{"formula": "chalcopyrite CuAlS₂", "sg": "I4̄2d", "case": "temperature: 300", "xc": "DFT (r2SCAN)", "κ_L along c at 300 K (r2SCAN-BTE) [W/mK]": 6.86}
{"formula": "AlAsO₄", "sg": "Cmmm", "case": "temperature: 300", "xc": "DFT (r2SCAN)", "κ_L along c at 300 K (r2SCAN-BTE) [W/mK]": 69.00}
{"formula": "LiMg₂AlS₄", "sg": "I4̄2m", "case": "temperature: 300", "xc": "DFT (r2SCAN)", "κ_L along c at 300 K (r2SCAN-BTE) [W/mK]": 21.09}
{"formula": "Ca₃N₂", "sg": "Pbca", "case": "temperature: 300", "xc": "DFT (r2SCAN)", "κ_L along c at 300 K (r2SCAN-BTE) [W/mK]": 4.16}
{"formula": "AlN", "sg": "P4₂/mnm", "case": "temperature: 300, grain: 20", "xc": "DFT (r2SCAN)", "κ_L along c at 300 K (r2SCAN-BTE) [W/mK]": 320.70, "measured": "AlN (P63mc): thermal conductivity 316 W/(m K) (single crystal, 295 K)"}
{"formula": "TiSeS", "sg": "P3̄m1", "case": "temperature: 300", "xc": "r2SCAN+rVV10", "κ_L along c at 300 K (r2SCAN-BTE) [W/mK]": 1.93, "measured": "TiSeS (alloy, P-3m1): thermal conductivity 0.96 W/(m K) (300 K, less the electrons' part)"}
{"formula": "MgAl₂GeN₄", "sg": "Pmn2₁", "case": "temperature: 300", "xc": "DFT (r2SCAN)", "κ_L along c at 300 K (r2SCAN-BTE) [W/mK]": 90.00, "relative increase in r²SCAN κ_lat at T = 300 K on removing phonon-isotope scattering [%]": 9.91}
{"formula": "Rb2HgGe", "sg": "Cmcm", "case": "temperature: 300", "xc": "DFT (r2SCAN)", "κ_L along c at 300 K (r2SCAN-BTE) [W/mK]": 0.61}
{"formula": "ZnSi₃P₂", "sg": "I4̄m2", "case": "temperature: 300, grain: 20", "xc": "DFT (r2SCAN)", "κ_L along c at 300 K (r2SCAN-BTE) [W/mK]": 28.25}
{"formula": "Sr₄SnBi₄", "sg": "P4̄3n", "case": "temperature: 300", "xc": "r2SCAN+rVV10", "κ_L along c at 300 K (r2SCAN-BTE) [W/mK]": 0.57}
{"formula": "InAl4As5", "sg": "I-4", "case": "temperature: 300", "xc": "r2SCAN+rVV10", "κ_L along c at 300 K (r2SCAN-BTE) [W/mK]": 25.07}
{"formula": "HfSnO₄", "sg": "P2/c", "case": "temperature: 300", "xc": "DFT (r2SCAN)", "κ_L along c at 300 K (r2SCAN-BTE) [W/mK]": 18.24}